Task: estimate the r2SCAN shifted to the HSE06 gap result for monoclinic Cr₂GaO₈Rb in C2/m, no. 12.
Answer: photon energy at which the direct absorption coefficient reaches 1 μm⁻¹ 3.92 eV, calculated absorption onset energy minus bandgap 0.16 eV, photon energy at which the direct absorption coefficient reaches 10 μm⁻¹ 4.03 eV, direct-transition absorption coefficient α(589 nm) 0.00 per μm and limiting efficiency of a 0.5-micrometre-thick solar cell based on the direct absorption spectrum 0.1 %

Q: What does r²SCAN give for orthorhombic Au₂GaSr in Pnma, no. 62?
A: The bulk resistivity times mean free path along the axis where the product is largest is 59.9 ×10⁻¹⁶ Ω m².

Q: What does r²SCAN give for triclinic B₂BaGeSe₆ in P1, no. 1 (absolute temperature 300 K)?
A: The median mean free path (MFP) of heat-conducting phonons is 35 nm, the thermal-conductivity-weighted median phonon group velocity is 2.0 km/s and the median phonon lifetime (heat-carrying modes) is 15 ps.

Task: estimate the SevenNet-0 (machine-learned potential) result for tetragonal Au₃Mn₄Rh in I4/mmm, no. 139 (remark: not the ground state).
Answer: minimum optical phonon frequency ω_min at the Γ point (imaginary modes negative) 15.67 cm⁻¹

Task: estimate the r²SCAN result for Ca2Mg3Ga in Cm.
Answer: avg. Bader vol. (Ca) 17.3 Å3, avg. Bader vol. (Mg) 25.6 Å3 and avg. Bader vol. (Ga) 50.5 Å3

Task: estimate the r2SCAN+SOC result for triclinic Cl₅P₄S₅Ta in P1̄, no. 2.
Answer: valence-band spin-splitting energy 0.00 meV, VB spin-splitting coefficient α 0.00 eV Å, conduction-band spin splitting 0.00 meV and linear spin-splitting coefficient of the conduction band 0.00 eV Å

Task: estimate the r2SCAN+rVV10 result for GeSb4Se7 in P-3m1.
Answer: first-order pressure coefficient of the electronic gap -146 meV/GPa, calculated volumetric deformation potential of the energy gap 5.02 eV, calculated V(∂E_g^dir/∂V) 5.02 eV and hydrostatic bulk modulus 34.3 GPa

Task: estimate the r²SCAN result for tetragonal CuGaLaNiSn in P4/nmm, no. 129.
Answer: bulk resistivity times mean free path along the axis where the product is largest 20.4 ×10⁻¹⁶ Ω m²

Task: estimate the r²SCAN result for SrCuAgSn2 in I-4m2.
Answer: ε″ (interband, 0.5 eV) 20, ε″ (interband, 0.75 eV) 14, ε″ (interband, 1 eV) 9.9, ε″ (interband, 1.25 eV) 8.7, ε″ (interband, 1.5 eV) 7.1 and ε″ (interband, 2 eV) 12

Q: What does r²SCAN give for orthorhombic B₂CaO₄ in Cccm, no. 66?
A: The ΔH_f is -2.82 eV atom⁻¹.
When B2CaO4 (Pbcn) is measured, the formation enthalpy is -2031 kJ/mol (298 K).

Task: estimate the r2SCAN with HSE06 band edges result for F on O's site in Na8Ga2O7 in P21/c (site 4e at 0.04 0.65 0.61, in the growth that favours it most) (remark: further charges may be stable).
Answer: energy of formation for net charge +1 with the electron chemical potential at the VBM -2.03 eV and energy of formation for net charge -1 with the electron chemical potential at the VBM 4.90 eV

Q: What does r²SCAN give for cubic AuCa₆IrSr₂ in Fm3̄m, no. 225?
A: The unscreened Drude ħω_p is 3.14 eV, the first (lowest) plasmon energy is 4.54 eV, the energy width of the transparent range above the plasmon is 0.00 eV, the negative of the ratio of the real to the imaginary part of the permittivity at 633 nm is 0.74, the fraction of incident sunlight absorbed by an opaque specimen is 38 % and the visible transmittance T_vis at a film thickness of 10 nm is 48 %.

Q: What does r2SCAN+rVV10 give for orthorhombic CsLiPuSe₃ in Cmcm, no. 63?
A: The average electron effective mass is 6.30 m_0.

Q: What does r²SCAN give for the hexagonal Al₁₂LaO₁₉(0001) surface in P6₃mc, no. 186 (outermost layer Al, subsurface 4 O, 3 Al and O)?
A: The WF is 4.91 eV.

Q: What does r²SCAN give for Er3GaS6 in Cmc21 (remark: without LO-TO splitting)?
A: The top zone-centre optical mode is 378 cm⁻¹.

Task: estimate the r²SCAN result for the trigonal Ba₂O₂SeTeZn₂(101̄0) surface in P3m1, no. 156 (outermost layer a half-occupied layer of Zn₂O₂, subsurface BaTe, from the bulk band edges).
Answer: conduction band minimum below the vacuum level 2.83 eV

Task: estimate the r2SCAN+U result for Mg6FeVO8 in Cmmm.
Answer: net magnetic moment μ 0.00 μB per atom

Task: estimate the r2SCAN with HSE06 band edges result for C on O's site in coesite (SiO2) in C2/c (site 8f at 0.23 0.35 0.67, in the growth that favours it most) (remark: further charges may be stable).
Answer: ΔH_f (E_F = E_VBM + E_g/2) 3.92 eV

Task: estimate the r²SCAN result for orthorhombic Al₃Nb₁₂Ti in Pmmm, no. 47.
Answer: avg. Bader vol. (Ti) 12.0 Å3, avg. Bader vol. (Nb) 18.4 Å3 and avg. Bader vol. (Al) 15.8 Å3

Task: estimate the r²SCAN result for hexagonal B₃H₁₈LiMgN₂ in P6₃/m, no. 176.
Answer: main component V_zz of the EFG tensor at Li 0.00 ×10²¹ V/m², main component V_zz of the EFG tensor at Mg -3.19 ×10²¹ V/m², electric field gradient asymmetry η at the magnesium nucleus 0.00, Mg NQCC (absolute value) 15.3 MHz, highest nuclear quadrupole resonance frequency of magnesium 4.60 MHz and main component V_zz of the EFG tensor at B 0.183 ×10²¹ V/m²

Q: What does r²SCAN give for orthorhombic Au₆MnPd₅ in Cmmm, no. 65?
A: The electronic density of states N(E_F) with SO coupling is 0.38 per eV per atom.

Task: estimate the r2SCAN+rVV10 result for K2ZrBr4Cl2 in C2/m.
Answer: potassium 3p occupation number per atom 6.0, VBM-referenced center of mass of the occupied K 3p partial DOS -12.12 eV, zirconium 4d occupation number per atom 2.5, bromine 4p occupation number per atom 5.5, VBM-referenced center of mass of the occupied Br 4p partial DOS -1.35 eV and chlorine 3p occupation number per atom 5.5

Task: estimate the HSE result for trigonal Hg₂Se₃Zn in P3m1, no. 156 (at 8 GPa).
Answer: mean atomic volume 24.3 Å³ per atom

Q: What does r²SCAN give for hexagonal Al₆ScTi in P6̄m2, no. 187?
A: The L* is 80, the redness (a*) is 0.00, the b* is 0.00 and the chroma in the CIE L*a*b* colour space is 1.

Task: estimate the r²SCAN result for tetragonal B₂Mn₃ in P4/mbm, no. 127.
Answer: elastic shear modulus 173 GPa, Young's modulus 421 GPa, Poisson's ratio 0.22, density ρ 7.00 g/cm3, hydrostatic bulk modulus 247 GPa and Ranganathan–Ostoja-Starzewski anisotropy index 0.31

Task: estimate the r2SCAN+rVV10 result for MoB₂ (101̄4) on a WB₂ (0001) substrate.
Answer: interface separation energy 5.11 J/m2, shortest film–substrate distance 2.21 Å and contact potential difference Φ(MoB₂) − Φ(WB₂) -0.0733 eV

Task: estimate the r2SCAN+D4 result for rhombohedral As₂STe₂ in R3̄m, no. 166.
Answer: average electron effective mass 0.11 m_0

Q: What does r2SCAN+SOC give for KBe2P3O10 in C2/c?
A: The valence-band spin-splitting energy is 0.00 meV, the VB spin-splitting coefficient α is 0.00 eV Å, the conduction-band spin splitting is 0.00 meV and the linear spin-splitting coefficient of the conduction band is 0.00 eV Å.

Q: What does r²SCAN give for the monoclinic Ga₂Mg₃Sr(100) surface in C2/m, no. 12?
A: The E_surf is 0.75 J/m2.

Q: What does r2SCAN+rVV10 give for Ca2Bi3 in Pnna?
A: The bulk resistivity times mean free path along the axis where the product is largest is 82.5 ×10⁻¹⁶ Ω m².

Q: What does r²SCAN give for tetragonal CGeSi₂ in P4̄m2, no. 115?
A: The mean atomic volume is 15.1 Å³ per atom.

Task: estimate the r²SCAN result for beta-B₃Si.
Answer: calculated E_g 1.54 eV
In the lab, it shows a band gap of 2.0 eV (diffuse reflectance).